Calculated properties

When ScNa2Cl5 [Cmcm] is calculated with HSE06 hybrid DFT, the theoretical Eg^dir is 5.18 eV and the theoretical E_gap with SO coupling is 5.08 eV.
When holes in the valence band of Sr2Sc2B4O11 [P-1] is calculated with r2SCAN with spin–orbit coupling, the maximum power factor per unit relaxation time (PF/τ) at room temperature is 6.7 ×10¹⁰ W/(m K² s), the maximum power factor per unit relaxation time (PF/τ) at 600 K is 9.6 ×10¹⁰ W/(m K² s) and the maximum power factor per unit relaxation time (PF/τ) at 900 K is 11 ×10¹⁰ W/(m K² s).
We ran r2SCAN meta-GGA on PdLaGe3 [I4mm] and found that its hyperbolic spectral bandwidth Δ(ħω) is 0.00 eV and its average imaginary part of the interband relative permittivity (800–2500 nm) is 30.
When TiZnMgO4 [Cm] is calculated with r2SCAN meta-GGA, the mean bond length between the Ti site and its 6 nearest neighbours is 1.989 Å.
We ran DFT (PBEsol) on PbTa2O6 [P4/mmm] and found that its one-third of the trace of the high-frequency dielectric tensor is 6.126, its polarization-averaged long-wavelength refractive index is 2.475 and its optical birefringence (extraordinary minus ordinary) is -0.068.
When Ni2Mg3Si [Fd-3m] is calculated with r2SCAN meta-GGA, the imaginary part of the dielectric constant due to interband transitions at 3 eV is 14 and the imaginary part of the dielectric constant due to interband transitions at 5 eV is 5.8.
When SnAlZr4C2 [P-6m2] is calculated with r2SCAN meta-GGA, the carbon electric field gradient (Vzz) is 0.15 ×10²¹ V/m² and the asymmetry parameter of the electric field gradient at C is 0.00.
We ran DD-RSH-CAM on Li on Zn's site in Hg2ZnS3 [Cmc21] and found that its transition level (+1/-1) above Ev is 0.59 eV and its transition level (+1/-1) below Ec is 1.00 eV.
We ran r2SCAN+rVV10 on R-3m PtCoO2(01-12) on P42/mnm SnO2(110), fit 3 and found that its closest atomic contact across the interface is 1.85 Å and its potential step due to the interface dipole is -1.08 eV.
We ran HSE06 (on a learned potential's structures, which DFT didn't relax again where its forces were small, with any size correction from that potential's own relaxations, and in HSE06's lattice) on M-type TaGdO4 (ion: O, by: vacancy, directions: 3) (remark: here with no correction for the supercell's size) and found that its O vacancy migration barrier for 3D diffusion (HSE06) is 1.05 eV.
We ran r2SCAN, Reuss's bound at 300 K on HfY2O5 [Cmcm] and found that its r2SCAN Reuss-averaged bulk modulus at room temperature is 149.5 GPa.
We ran HSE06+D3(BJ) on C12H12N2Te2 [P-1] and found that its atomic volume is 11.2 Å³/atom. Measurements on it find a volume of 11.63 Å³/atom (93 K, diffraction).
We ran PBEsol+DMFT at 600 K with a fixed double counting on BaCo8RuSi4 [I4/mcm] (double counting: fixed, bands: pbesol, kelvin: 600) and found that its relative DMFT spectral weight of the magnetic ions at the poorer gap edge (taken as 0 for no gap or a gap set by a wide band) is 0.00 %.
When the Si_O defect in rutile TiO2 [P4_2/mnm] is calculated with DD-RSH-CAM, the zero-phonon energy for hole capture at a centre of charge +3 is 3.28 eV, the relaxation energy E_rel (hole capture, initial charge +3) is 1.02 eV, the mean phonon energy of the q → q + 1 hole-capture transition with q = +3 is 86 meV, the lower limit of the Huang-Rhys parameter for hole capture at q = +3 is 11.9 and the emission maximum assuming radiative hole capture by a center of charge +3 is 2.26 eV.
We ran PBEsol+DMFT on Sc4RhCo2Hg [R-3m] (+2.4% biaxial strain in the (0001) plane) and found that its largest screened d-shell local moment in the paramagnetic phase is 0.445 Bohr magnetons, its max. d-shell μ_inst is 1.489 Bohr magnetons and its quasiparticle mass enhancement 1/Z is 1.514.
We ran PBEsol+DMFT at 600 K with a fixed double counting on Hf2NiN2 [I4/mmm] (double counting: fixed, bands: pbesol, kelvin: 600) and found that its relative DMFT spectral weight of the magnetic ions at the poorer gap edge (taken as 0 for no gap or a gap set by a wide band) is 0.00 %.
We ran r2SCAN meta-GGA on hexagonal YAlO3 [P63/mmc] and found that its high-frequency relative permittivity is 3.54, its frequency of the softest optical mode at the Brillouin-zone center is 116 cm-1, its highest Γ-point phonon frequency including LO–TO splitting is 873 cm-1, its frequency of the softest polar mode is 171 cm-1 and its zero-frequency birefringence is 0.7. When YAlO3 (orthorhombic distorted perovskite (Pbnm), Pnma) is measured, the electronic permittivity is 3.677 (single crystal, along a, 300 K, spectroscopic ellipsometry).
We ran EAM (force field) on Al2AuPt [Fm-3m] (remark: without LO-TO splitting) and found that its highest optical phonon frequency at Γ is 222 cm-1.
We ran HSE06 with spin–orbit coupling on holes in the valence band of Ca2GeSe3 [Immm] and found that its S at carrier concentration 1e+18 cm⁻³ and T = 900 K is 722 uV/K, its S at carrier concentration 1e+19 cm⁻³ and T = 900 K is 523 uV/K, its S at carrier concentration 1e+20 cm⁻³ and T = 900 K is 324 uV/K and its S at carrier concentration 1e+21 cm⁻³ and T = 900 K is 118 uV/K.
When the (F_O–V_Al) defect complex in corundum (Al2O3) is calculated with HSE06 hybrid DFT (remark: v_Al can rearrange into a lower defect), the binding energy for EF at midgap (positive if bound) is 1.83 eV, the binding energy for EF at the CBM (positive if bound) is 0.66 eV and the binding energy for neutral pair from neutral constituents (positive if bound) is 8.13 eV.
We ran r2SCAN meta-GGA on In3Au2RhGd3 [P-62m] and found that its electronic DOS at the Fermi energy is 0.56 per eV per atom.
We ran r2SCAN meta-GGA on PtLa2Sr [R-3m] and found that its imaginary part of the dielectric constant due to interband transitions at 3 eV is 3.6 and its imaginary part of the dielectric constant due to interband transitions at 5 eV is 4.9.
We ran r2SCAN meta-GGA on NaBC4O8 [Cmcm] (T/K = 300) and found that its b-axis κph within one 100 nm crystallite is 1.9 W/(m·K).
When IrRuMn6 [P4/m] is calculated with r2SCAN meta-GGA, the dNN(Mn–Mn) is 2.62 Å, the closest Mn–Ir contact distance is 2.67 Å and the closest Mn–Ru contact distance is 2.67 Å.